At the r2SCAN level, PrCr4Al8 (space group I4/mmm) shows a ρλ product along the least favorable axis of 58.3 ×10⁻¹⁶ Ω m². At the r2SCAN level, Tm3Rh3Ga8 (space group Immm) shows a bare intraband plasma frequency ħω_p of 3.22 eV, a minimum unscreened plasma energy over polarizations of 2.42 eV, a lowest-energy plasmon of 14.48 eV, a solar-weighted absorptance of an optically thick sample of 43 %, a light transmittance τv of a 10 nm layer of 23 % and a spectral extent of optical hyperbolicity of 0.00 eV. At the r2SCAN with HSE06's shift level, amorphous Si68B22Mg10 oxide (remark: a learned potential made the glass) shows a computed E_Tauc of 7.388 eV and a n (λ = 633 nm) of 1.494. According to r2SCAN, Pd3(AsO4)2 (space group P-1) (at 300 K) has a 50% thermal conductivity accumulation frequency at 100 nm grain size of 69 cm-1 and a 90% thermal conductivity accumulation frequency at 100 nm grain size of 168 cm-1. According to r2SCAN+U, the (110) facet of manganese(II) metavanadate (space group C2/c) (top layer O (out of VO), then V (out of VO) and 2 O) has a shift of the outer O atoms toward the vacuum, relative to the slab midplane of -0.06 angstrom. According to r2SCAN, InNb3S6 (space group P63/mcm) has a ρλ product along the least favorable axis of 35.2 ×10⁻¹⁶ Ω m². At the a hybrid's calculation of manganese's light (HSE06 ΔSCF on r2SCAN+U's structure, scaled to measurement) level, Sr5O2(AsO3)(AsO4) (space group P21) (ion: Mn2+) shows an emission energy Eem of Mn²⁺ of 1.89 eV. At the r2SCAN+rVV10 level, CsTiSe2S (space group P-1) shows an electron effective mass at 2° from the a axis of 0.74 m₀, an electron effective mass me* at 20° from c of 5.6 m₀ and a conduction-band effective mass 4° off the ac-plane normal of 30 m₀.